{"compound": "GaN(10-10)/YGa2 interface", "method": "r²SCAN", "interfacial energy per unit area (γ_int) [J/m2]": 1.04}
{"compound": "ZrSnO4", "space_group": "Cmmm", "method": "r²SCAN", "G-modulus [GPa]": 97.9, "modulus of elasticity [GPa]": 254, "Poisson's ratio": 0.30, "ρ [g cm⁻³]": 6.06, "bulk modulus −V(∂P/∂V) [GPa]": 205, "universal elastic anisotropy index": 1.8}
{"compound": "Ca7ScF16", "space_group": "Fm-3m", "method": "r²SCAN", "ρ [g cm⁻³]": 3.29, "energy relative to competing phases [meV/atom]": 33, "crystal binding energy relative to isolated atoms [eV per atom]": 5.52}
{"compound": "Sb2ScAlO6", "space_group": "R3m", "method": "r2SCAN+rVV10", "hole effective mass mh* harmonically averaged over directions [m0]": 1.801}
{"compound": "ZrNbO4", "space_group": "Cmmm", "method": "r²SCAN", "c-axis hole effective mass [m0]": 0.62, "hole effective mass along the b axis [m0]": 4.0, "m*h,a [m0]": 7.2}
{"compound": "Sn5Ge2Si3", "space_group": "Imm2", "system": "-2.4% biaxial strain in the (100) plane", "method": "r²SCAN", "mean atomic volume [Å³ per atom]": 26.9}
{"compound": "Al3O3(PO4)", "space_group": "R3m", "method": "r²SCAN", "frequency of the strongest Raman-active phonon [cm-1]": 1136, "percent area of the most intense Raman band": 29, "Raman efficiency (strongest line) [×10⁻⁹ per cm per sr]": 12, "sum of the scattering efficiencies of all Raman lines [×10⁻⁹ per cm per sr]": 40, "average ion-clamped dielectric constant": 2.78}
{"compound": "V6AlSn", "space_group": "Pm-3", "method": "time-dependent r2SCAN", "TDDFT principal electron energy-loss peak position [eV]": 19.0}
{"compound": "ordered Ta0.5Nb0.5W", "space_group": "F-43m", "method": "r²SCAN", "unscreened plasma frequency [eV]": 7.89, "root-mean-square Fermi velocity [×10⁵ m/s]": 7.31, "electrical resistivity times electron MFP [×10⁻¹⁶ Ω m²]": 6.50}
{"compound": "Co20Al3B6", "space_group": "Fm-3m", "method": "GGA-PBEsol", "electron-phonon resistivity at 300 K [μΩ-cm]": 69.0}
{"compound": "BaSn5Te6", "space_group": "C2/m", "method": "r2SCAN+rVV10", "stiffness matrix element C44 [GPa]": 39.2, "stiffness matrix element C55 [GPa]": 40.1, "stiffness matrix element C66 [GPa]": 22.5, "stiffness matrix element C15 [GPa]": -22.3, "stiffness matrix element C25 [GPa]": 22.1, "stiffness matrix element C35 [GPa]": -0.6}
{"compound": "MnCo5Al4", "space_group": "P4/mmm", "method": "r²SCAN", "electric field gradient Vzz at Mn [×10²¹ V/m²]": 0.75, "asymmetry parameter η of the Mn EFG tensor": 0.00, "magnitude of e²qQ/h at the Mn site [MHz]": 5.97, "maximum manganese nuclear quadrupole resonance (NQR) frequency [MHz]": 1.79}
{"compound": "Ti5WAl2", "space_group": "I4/mmm", "method": "r²SCAN", "average QTAIM atomic volume of Ti [Å3]": 12.5, "average QTAIM atomic volume of W [Å3]": 28.4, "average QTAIM atomic volume of Al [Å3]": 20.4}
{"compound": "Au2HgGeS4", "space_group": "Pmn2_1", "method": "MACE-MPA-0+D3(BJ) (machine-learned potential)", "formation energy [eV per atom]": -0.15}
{"compound": "Sc3Hf5P8", "space_group": "R-3m", "method": "r²SCAN", "computed band gap [eV]": 0.00}
{"compound": "Cs2BeF4", "space_group": "Pnma", "method": "r²SCAN", "mean phonon frequency ⟨ω⟩ for Cs atoms [cm-1]": 65, "mean phonon frequency ⟨ω⟩ for Be atoms [cm-1]": 714, "mean phonon frequency ⟨ω⟩ for F atoms [cm-1]": 257}
{"compound": "Sr2IrPtIn4", "space_group": "Amm2", "method": "r²SCAN", "stiffness matrix element C44 [GPa]": 28.8, "stiffness matrix element C55 [GPa]": 30.1, "stiffness matrix element C66 [GPa]": 57.0}
{"compound": "HfS2", "space_group": "R-3m", "system": "S_{i} defect", "method": "DD-RSH-CAM", "(+2/0) level relative to the valence band maximum [eV]": 0.66, "(+2/0) level's depth below the conduction band minimum [eV]": 1.39, "(0/-2) level relative to the valence band maximum [eV]": 1.96, "(0/-2) level's depth below the conduction band minimum [eV]": 0.10}
{"compound": "BaSrMgSb2", "space_group": "Cmc2_1", "system": "valence-band holes", "method": "r2SCAN with spin–orbit coupling", "remark": "The undoped crystal's own electrons and holes change the coefficient by 10 μV/K or more up to 10¹⁸ per cm³ at 900 K, and the second set's often at heavier doping and lower temperature too. Those values hang on the gap, and on giving electrons and holes the same relaxation time. r2SCAN usually makes a gap too narrow. HSE06 gives these bands a gap of 0.86 eV", "peak relaxation-time-normalized power factor at 300 K with S at least 100 μV K⁻¹ in absolute value [×10¹⁰ W/(m K² s)]": 3.1}
{"compound": "tetragonal AlInAs2(100) [zincblende (110)] with a tetragonal NbP(001) overlayer, fit 4", "method": "r2SCAN+rVV10", "shortest film–substrate distance [Å]": 2.62}
{"compound": "Ca3Cu2Ga9", "space_group": "Immm", "method": "r²SCAN", "width of the hyperbolic frequency range [eV]": 0.00, "absorptive part ε2 of the interband dielectric function averaged from 800 to 2500 nm": 42}
{"compound": "Ag2(NO3)Br", "space_group": "Pnma", "system": "V_{O} defect, site 8d at 0.07 0.04 0.62, in equilibrium with the phases into which the crystal would decompose", "method": "r2SCAN with HSE06 band edges", "remark": "further charges may be stable; By its imaginary polar vibration the perfect crystal would distort at 0 K, and these numbers are for the undistorted form", "defect formation energy at mid-gap [eV]": 0.90}
{"compound": "C4H7I2NS2", "space_group": "Cc", "system": "+0.8% uniaxial strain along [010]", "method": "GGA-PBEsol", "mean atomic volume [Å³ per atom]": 15.5, "experiment": "unstrained C4H7I2NS2 (Cc): volume = 15.58 Å³/atom (293 K, diffraction)"}
{"compound": "Bi2GeO5", "space_group": "Cmc2_1", "system": "Ge_{i} defect, in the growth that favours it most", "method": "r2SCAN with HSE06 band edges", "remark": "further charges may be stable", "formation energy in the +4 charge state with the Fermi level at the valence band maximum [eV]": -5.61, "formation energy in the +3 charge state with the Fermi level at the valence band maximum [eV]": -3.24, "formation energy in the 0 charge state with the Fermi level at the valence band maximum [eV]": 4.49}